[r2SCAN] GeSi7O16 [P3121]: isochoric heat capacity (50 K) = 50 J/(mol K), isochoric heat capacity (100 K) = 132 J/(mol K), isochoric heat capacity (200 K) = 269 J/(mol K), isochoric heat capacity (298 K) = 360 J/(mol K), isochoric heat capacity (600 K) = 502 J/(mol K), isochoric heat capacity (1000 K) = 559 J/(mol K)
[r2SCAN+U] MgCoP4O12 [C2/c]: isochoric heat capacity (50 K) = 36 J/(mol K), isochoric heat capacity (100 K) = 106 J/(mol K), isochoric heat capacity (200 K) = 214 J/(mol K), isochoric heat capacity (298 K) = 281 J/(mol K), isochoric heat capacity (600 K) = 380 J/(mol K), isochoric heat capacity (1000 K) = 419 J/(mol K)
[r2SCAN] M′-NdTaO4: isochoric heat capacity (50 K) = 19.2 J/(mol K), isochoric heat capacity (100 K) = 50.4 J/(mol K), isochoric heat capacity (200 K) = 92.4 J/(mol K), isochoric heat capacity (298 K) = 114.6 J/(mol K), isochoric heat capacity (600 K) = 138.6 J/(mol K), isochoric heat capacity (1000 K) = 145.2 J/(mol K) [observed: NdTaO4 (C2/c): heat capacity = 121.4 J/(mol K) (powder, 298.15 K, adiabatic calorimetry)]
[r2SCAN] spinel ZnAl2Se4: isochoric heat capacity (50 K) = 42.7 J/(mol K), isochoric heat capacity (100 K) = 101.5 J/(mol K), isochoric heat capacity (200 K) = 147.7 J/(mol K), isochoric heat capacity (298 K) = 161.7 J/(mol K), isochoric heat capacity (600 K) = 171.5 J/(mol K), isochoric heat capacity (1000 K) = 173.6 J/(mol K)
[r2SCAN+U] MgNiSiO4 olivine: isochoric heat capacity (50 K) = 8.4 J/(mol K), isochoric heat capacity (100 K) = 37.1 J/(mol K), isochoric heat capacity (200 K) = 89.6 J/(mol K), isochoric heat capacity (298 K) = 119.7 J/(mol K), isochoric heat capacity (600 K) = 155.4 J/(mol K), isochoric heat capacity (1000 K) = 167.3 J/(mol K)
[r2SCAN] K2Cr2O7 [C2/c, #15]: isochoric heat capacity (50 K) = 66 J/(mol K), isochoric heat capacity (100 K) = 120 J/(mol K), isochoric heat capacity (200 K) = 175 J/(mol K), isochoric heat capacity (298 K) = 205 J/(mol K), isochoric heat capacity (600 K) = 248 J/(mol K), isochoric heat capacity (1000 K) = 263 J/(mol K) [observed: K2Cr2O7 (P-1): heat capacity = 219.24 J/(mol K) (298 K)]
[r2SCAN] A15 Zr3Sn: isochoric heat capacity (50 K) = 39.6 J/(mol K), isochoric heat capacity (100 K) = 75.6 J/(mol K), isochoric heat capacity (200 K) = 92.8 J/(mol K), isochoric heat capacity (298 K) = 96.4 J/(mol K), isochoric heat capacity (600 K) = 98.8 J/(mol K), isochoric heat capacity (1000 K) = 99.6 J/(mol K)
[r2SCAN] KNaCuSi4O10 [P-1, #2]: isochoric heat capacity (50 K) = 53 J/(mol K), isochoric heat capacity (100 K) = 126 J/(mol K), isochoric heat capacity (200 K) = 224 J/(mol K), isochoric heat capacity (298 K) = 284 J/(mol K), isochoric heat capacity (600 K) = 369 J/(mol K), isochoric heat capacity (1000 K) = 401 J/(mol K)
[r2SCAN] ErTaO4 [C2/c]: isochoric heat capacity (50 K) = 19.8 J/(mol K), isochoric heat capacity (100 K) = 49.8 J/(mol K), isochoric heat capacity (200 K) = 90.6 J/(mol K), isochoric heat capacity (298 K) = 112.8 J/(mol K), isochoric heat capacity (600 K) = 138.0 J/(mol K), isochoric heat capacity (1000 K) = 145.2 J/(mol K)
[r2SCAN] PbZnF6 [R-3]: isochoric heat capacity (50 K) = 43.2 J/(mol K), isochoric heat capacity (100 K) = 95.2 J/(mol K), isochoric heat capacity (200 K) = 149.6 J/(mol K), isochoric heat capacity (298 K) = 172.0 J/(mol K), isochoric heat capacity (600 K) = 192.0 J/(mol K), isochoric heat capacity (1000 K) = 196.8 J/(mol K)
[r2SCAN+rVV10] AgAuAl2Te4 [I-4, #82]: isochoric heat capacity (50 K) = 91.2 J/(mol K), isochoric heat capacity (100 K) = 140.0 J/(mol K), isochoric heat capacity (200 K) = 177.6 J/(mol K), isochoric heat capacity (298 K) = 188.8 J/(mol K), isochoric heat capacity (600 K) = 196.8 J/(mol K), isochoric heat capacity (1000 K) = 198.4 J/(mol K)
[r2SCAN+U] Ni2O(SO4) [C2/m, #12]: isochoric heat capacity (50 K) = 25.6 J/(mol K), isochoric heat capacity (100 K) = 62.4 J/(mol K), isochoric heat capacity (200 K) = 107.2 J/(mol K), isochoric heat capacity (298 K) = 135.2 J/(mol K), isochoric heat capacity (600 K) = 174.4 J/(mol K), isochoric heat capacity (1000 K) = 189.6 J/(mol K)
[r2SCAN+U] V2O3F [Cmcm, #63]: isochoric heat capacity (50 K) = 9.0 J/(mol K), isochoric heat capacity (100 K) = 36.6 J/(mol K), isochoric heat capacity (200 K) = 84.6 J/(mol K), isochoric heat capacity (298 K) = 111.0 J/(mol K), isochoric heat capacity (600 K) = 137.4 J/(mol K), isochoric heat capacity (1000 K) = 145.2 J/(mol K)
[r2SCAN] alpha-Bi2B8O15: isochoric heat capacity (50 K) = 72 J/(mol K), isochoric heat capacity (100 K) = 145 J/(mol K), isochoric heat capacity (200 K) = 255 J/(mol K), isochoric heat capacity (298 K) = 340 J/(mol K), isochoric heat capacity (600 K) = 497 J/(mol K), isochoric heat capacity (1000 K) = 568 J/(mol K)
[r2SCAN] FeTeS [Pmn21, #31]: isochoric heat capacity (50 K) = 10.2 J/(mol K), isochoric heat capacity (100 K) = 33.6 J/(mol K), isochoric heat capacity (200 K) = 58.8 J/(mol K), isochoric heat capacity (298 K) = 66.6 J/(mol K), isochoric heat capacity (600 K) = 72.6 J/(mol K), isochoric heat capacity (1000 K) = 74.1 J/(mol K)
[r2SCAN] Pr2SiO4(CN2) [P-1]: isochoric heat capacity (50 K) = 30 J/(mol K), isochoric heat capacity (100 K) = 79 J/(mol K), isochoric heat capacity (200 K) = 140 J/(mol K), isochoric heat capacity (298 K) = 173 J/(mol K), isochoric heat capacity (600 K) = 217 J/(mol K), isochoric heat capacity (1000 K) = 235 J/(mol K)
[r2SCAN+rVV10] ZnIn4P4S [R3m, #160]: isochoric heat capacity (50 K) = 73 J/(mol K), isochoric heat capacity (100 K) = 135 J/(mol K), isochoric heat capacity (200 K) = 202 J/(mol K), isochoric heat capacity (298 K) = 225 J/(mol K), isochoric heat capacity (600 K) = 243 J/(mol K), isochoric heat capacity (1000 K) = 247 J/(mol K)
[r2SCAN] Co6Al5Si [Cmmm, #65]: isochoric heat capacity (50 K) = 19 J/(mol K), isochoric heat capacity (100 K) = 102 J/(mol K), isochoric heat capacity (200 K) = 214 J/(mol K), isochoric heat capacity (298 K) = 256 J/(mol K), isochoric heat capacity (600 K) = 288 J/(mol K), isochoric heat capacity (1000 K) = 295 J/(mol K)
[r2SCAN] Ba3SrRe2O9 [P63/m, #176]: isochoric heat capacity (50 K) = 86 J/(mol K), isochoric heat capacity (100 K) = 171 J/(mol K), isochoric heat capacity (200 K) = 266 J/(mol K), isochoric heat capacity (298 K) = 310 J/(mol K), isochoric heat capacity (600 K) = 356 J/(mol K), isochoric heat capacity (1000 K) = 368 J/(mol K)
[r2SCAN+U] SrMn4O8 [C2/m, #12]: isochoric heat capacity (50 K) = 29 J/(mol K), isochoric heat capacity (100 K) = 78 J/(mol K), isochoric heat capacity (200 K) = 178 J/(mol K), isochoric heat capacity (298 K) = 238 J/(mol K), isochoric heat capacity (600 K) = 298 J/(mol K), isochoric heat capacity (1000 K) = 315 J/(mol K)
[r2SCAN+rVV10] Ba4ZrAs4 [P42/nmc, #137]: isochoric heat capacity (50 K) = 117.9 J/(mol K), isochoric heat capacity (100 K) = 179.1 J/(mol K), isochoric heat capacity (200 K) = 210.6 J/(mol K), isochoric heat capacity (298 K) = 217.8 J/(mol K), isochoric heat capacity (600 K) = 223.2 J/(mol K), isochoric heat capacity (1000 K) = 224.1 J/(mol K)
[r2SCAN+U] SrMg14NiO16 [P4/mmm, #123]: isochoric heat capacity (50 K) = 32 J/(mol K), isochoric heat capacity (100 K) = 182 J/(mol K), isochoric heat capacity (200 K) = 470 J/(mol K), isochoric heat capacity (298 K) = 614 J/(mol K), isochoric heat capacity (600 K) = 742 J/(mol K), isochoric heat capacity (1000 K) = 778 J/(mol K)
[r2SCAN] AgCuCdSiS4 [I-4]: isochoric heat capacity (50 K) = 60.0 J/(mol K), isochoric heat capacity (100 K) = 107.2 J/(mol K), isochoric heat capacity (200 K) = 158.4 J/(mol K), isochoric heat capacity (298 K) = 177.6 J/(mol K), isochoric heat capacity (600 K) = 193.6 J/(mol K), isochoric heat capacity (1000 K) = 197.6 J/(mol K)
[r2SCAN+rVV10] CuAu-I InAlAs2: isochoric heat capacity (50 K) = 28.0 J/(mol K), isochoric heat capacity (100 K) = 56.8 J/(mol K), isochoric heat capacity (200 K) = 83.2 J/(mol K), isochoric heat capacity (298 K) = 91.6 J/(mol K), isochoric heat capacity (600 K) = 97.6 J/(mol K), isochoric heat capacity (1000 K) = 98.8 J/(mol K)